| Compound | Symmetry | Theory | Static birefringence Δn (IPA) | Long-wavelength refractive index (IPA) | experiment |
|---|---|---|---|---|---|
| Ga2Se3 | Cmc21 | r2SCAN with independent particles and HSE06's gap, at long wavelengths | 0.166 | 2.74 | Ga2Se3 (F-43m): refractive index = 2.7 (Wemple-DiDomenico fit to the index from reflectance below the gap) |